{"formula": "O2Ti-II", "sg": "Pbcn, orthorhombic", "case": "+2.4% uniaxial strain along [010], other dimensions held", "xc": "PBEsol+U", "computed band-gap energy [eV]": 2.63, "experiment": "O2Ti (Pbcn): optical gap 3.18 eV (nanostructure, roughly, taken as an indirect gap, at an unstated temperature, by EELS and diffuse reflectance, on a nanocrystalline powder)"}
{"formula": "MgO3V", "sg": "Cmcm, orthorhombic", "xc": "r²SCAN+U", "Vzz at the Mg nucleus [×10²¹ V/m²]": -0.187, "asymmetry parameter of the electric field gradient at Mg": 0.09, "abs(CQ) for Mg [MHz]": 0.902, "highest zero-field quadrupole resonance frequency of the Mg nuclei [MHz]": 0.270, "Vzz at the V nucleus [×10²¹ V/m²]": 7.82, "asymmetry parameter of the electric field gradient at V": 0.06}
{"formula": "Mo2Fe3Ge", "sg": "R-3m", "xc": "DFT (r2SCAN)", "Vzz at the Mo nucleus [×10²¹ V/m²]": -4.57, "asymmetry parameter of the electric field gradient at Mo": 0.00, "abs(CQ) for Mo [MHz]": 2.43, "highest zero-field quadrupole resonance frequency of the Mo nuclei [MHz]": 0.729, "Vzz at the Fe nucleus [×10²¹ V/m²]": -5.30, "asymmetry parameter of the electric field gradient at Fe": 0.92}
{"formula": "IrPd2Sc8", "sg": "C2/m, monoclinic", "xc": "DFT (r2SCAN)", "wavelength of the dip in reflectivity [nm]": 410, "reflectance at the local minimum of the reflection spectrum [%]": 38}
{"formula": "Cl9CsMn3Tl2", "sg": "R-3m, rhombohedral", "xc": "r²SCAN+U+rVV10", "⟨V_Bader⟩(Cs) [Å³]": 34.2, "⟨V_Bader⟩(Tl) [Å³]": 32.5, "⟨V_Bader⟩(Mn) [Å³]": 10.8, "⟨V_Bader⟩(Cl) [Å³]": 28.6}
{"formula": "Cu2F9K3Mg", "sg": "P4/mmm, tetragonal", "xc": "DFT (r2SCAN)", "magnetic moment on the copper atom [μ_B]": 0.77}
{"formula": "B3 AlSb(110) covered by tetragonal ZnSiAs2(110)", "xc": "r²SCAN+rVV10 with HSE06 band edges", "valence band offset of ZnSiAs2 with respect to AlSb [eV]": 0.03, "conduction band offset of ZnSiAs2 with respect to AlSb [eV]": 0.17}
{"formula": "rhombohedral ZnTiO3(10-14) covered by cubic Y2O3(110)", "xc": "r²SCAN+rVV10 with HSE06 band edges", "valence band offset of Y2O3 with respect to ZnTiO3 [eV]": 0.27, "conduction band offset of Y2O3 with respect to ZnTiO3 [eV]": 1.19}
{"formula": "BaTi8O16", "sg": "C2/c", "xc": "r²SCAN+U", "B/G": 3.12, "P-wave velocity VP [km s⁻¹]": 6.76, "S-wave velocity VS [km s⁻¹]": 3.20, "mean sound speed [km s⁻¹]": 3.60, "Debye temperature [K]": 465, "κ_min [W/mK]": 1.4}
{"formula": "F6Ni2Pd", "sg": "P42/mnm, tetragonal", "xc": "r²SCAN+U", "linear pressure coefficient of Eg [meV/GPa]": -4.3, "computed volumetric deformation potential of the energy gap [eV]": 0.51, "volume dependence of the magnetic moment, ∂ln m/∂ln V": 0.07, "incompressibility K [GPa]": 117}
{"formula": "Ge2STe", "sg": "P21/m", "case": "(110) surface, 9.9 Å film", "xc": "DFT (r2SCAN)", "surface electron affinity χ [eV]": 4.26}
{"formula": "FMn2O3", "sg": "Amm2, orthorhombic", "case": "at 600 K", "xc": "r²SCAN+U", "lattice component of thermal conductivity (κl) [W/mK]": 11, "monoisotopic lattice thermal conductivity [W/mK]": 11, "κL at 100 nm grain size [W/mK]": 8.4, "lattice contribution to the thermal diffusivity [mm²/s]": 3.0, "isochoric heat capacity Cv [MJ/(m³ K)]": 3.67, "heat-capacity-weighted anharmonic linewidth (% of frequency)": 2.5}
{"formula": "tau-boride B6Hf2Ni21", "xc": "DFT (r2SCAN)", "C11 [GPa]": 366, "C12 [GPa]": 186, "C44 [GPa]": 96.2}
{"formula": "La2Ag6AlGa3", "sg": "P-6m2", "xc": "DFT (PBEsol)", "remark": "without LO-TO splitting", "highest phonon wavenumber at q = 0 (without LO–TO splitting) [cm^-1]": 285}
{"formula": "Ag2La2O2STe", "sg": "P4mm, tetragonal", "xc": "DFT (r2SCAN)", "remark": "signs depend on the cell's orientation", "piezoelectric tensor component e15 [C/m2]": 0.27, "piezoelectric tensor component e31 [C/m2]": 0.05, "piezoelectric tensor component e33 [C/m2]": 0.15}
{"formula": "KNdS2", "sg": "R-3m, rhombohedral", "xc": "r²SCAN+rVV10", "frequency of the highest phonon mode [cm^-1]": 296, "highest LO phonon frequency at Γ [cm^-1]": 296, "mean phonon frequency [cm^-1]": 165, "Debye temperature from the first moment of the phonon density of states [K]": 317, "largest phonon band gap [cm^-1]": 0, "zero-point vibrational energy [meV per atom]": 30.8}
{"formula": "γ-glycine (C2H5NO2)", "sg": "P31", "case": "at 2 GPa", "xc": "r²SCAN+D3(BJ)", "remark": "doubtful", "hole effective mass (harmonic mean over directions) [m0]": 4.392}
{"formula": "CrLaMnO8Sr3", "sg": "Amm2, orthorhombic", "xc": "r²SCAN+U", "strontium phonon band centre [cm^-1]": 151, "lanthanum phonon band centre [cm^-1]": 135, "manganese phonon band centre [cm^-1]": 348, "chromium phonon band centre [cm^-1]": 321, "oxygen phonon band centre [cm^-1]": 394}
{"formula": "CuIr2Ta", "sg": "I4/mmm, tetragonal", "case": "+0.8% biaxial strain in the (001) plane", "xc": "OFR2", "computed band-gap energy [eV]": 0.00}
{"formula": "F3O6P3", "sg": "R3m, rhombohedral", "xc": "r²SCAN+rVV10", "crystallographic density Dx [g/cm³]": 2.45, "E_hull (compound itself excluded from the hull) [meV per atom]": 49, "cohesive energy of the solid [eV per atom]": 4.86}
{"formula": "BiClO2Sr(010) surface", "sg": "P21/m, monoclinic", "case": "4.2 Å film", "xc": "hybrid DFT (HSE06)", "computed band-gap energy [eV]": 4.21, "experiment": "bulk BiClO2Sr (Cmcm): band gap 3.5 eV (powder)"}
{"formula": "BaNbF7", "sg": "Pa-3", "xc": "DFT (PBEsol)", "E_form [eV per atom]": -3.47}
{"formula": "hexagonal Eu2O3", "xc": "DFT (r2SCAN)", "ab-plane effective electron mass [m0]": 14}
{"formula": "TiPd2", "sg": "Immm", "xc": "DFT (r2SCAN)", "average partial charge on titanium by Bader partitioning [e]": 1.54, "average partial charge on palladium by Bader partitioning [e]": -0.77}
{"formula": "Al4O7Zn", "sg": "C2/c, monoclinic", "case": "p-type carriers", "xc": "r²SCAN+SOC", "remark": "The holes are so heavy that they may hop rather than move in bands, which the calculation assumes", "thermoelectric power at 600 K and a carrier density of 1e+18 cm⁻³ [μV K⁻¹]": 852, "thermoelectric power at 600 K and a carrier density of 1e+19 cm⁻³ [μV K⁻¹]": 654, "thermoelectric power at 600 K and a carrier density of 1e+20 cm⁻³ [μV K⁻¹]": 456, "thermoelectric power at 600 K and a carrier density of 1e+21 cm⁻³ [μV K⁻¹]": 258}
{"formula": "Ti2Au2In", "sg": "P4/mbm", "xc": "DFT (r2SCAN)", "minimum titanium–gold bond distance d_min [Å]": 2.70, "minimum gold–indium bond distance d_min [Å]": 2.96}
{"formula": "GeMg2O4", "sg": "Imma, orthorhombic", "xc": "r²SCAN+rVV10", "volume per atom [Å³ per atom]": 10.2, "experiment": "GeMg2O4 (Fd-3m): volume 10.01 Å³/atom (diffraction)"}
{"formula": "amorphous 57.5Al2O3·42.5ZrO2", "xc": "r²SCAN+rVV10", "remark": "a learned potential made the glass", "dens. [g/cm³]": 3.982, "Young's modulus E [GPa]": 154.045, "mean number of nearest neighbours around a cation": 5.117, "average distance between bonded atoms [Å]": 1.920, "formation energy E_f [eV per atom]": -3.348}
{"formula": "rutile SnO2", "sg": "P42/mnm", "xc": "r²SCAN, with a core hole", "mean EB(O 1s) with the core hole included [eV]": 528.53, "maximum O 1s BE difference between sites [eV]": 0.00}
{"formula": "perovskite KVF3", "sg": "Pm-3m", "xc": "TM", "remark": "not the ground state", "computed maximum bandgap in the neighbourhood of the Fermi energy [eV]": 0.704, "computed energy of the lowest unoccupied state relative to the highest occupied state [eV]": 0.704}
{"formula": "Ba4Cd2AsP3", "sg": "Cm", "xc": "DFT (PBEsol)", "mixing energy relative to Ba2CdAs2 and Ba2CdP2 in the Ibam structure [meV per atom]": 1.348}
{"formula": "amorphous Al40O60", "case": "phosphorus on the oxygen site, mean over sites", "xc": "hybrid DFT (HSE06)", "remark": "this method failed its lab check; a learned potential made the glass", "charge-state transition level (1+/0) referenced to the VBM [eV]": 2.89, "charge-state transition level (1+/0) under the CBM [eV]": 2.57, "charge-state transition level (0/1-) referenced to the VBM [eV]": 3.16, "charge-state transition level (0/1-) under the CBM [eV]": 2.31, "charge-state transition level (1+/1-) referenced to the VBM [eV]": 3.03, "charge-state transition level (1+/1-) under the CBM [eV]": 2.44}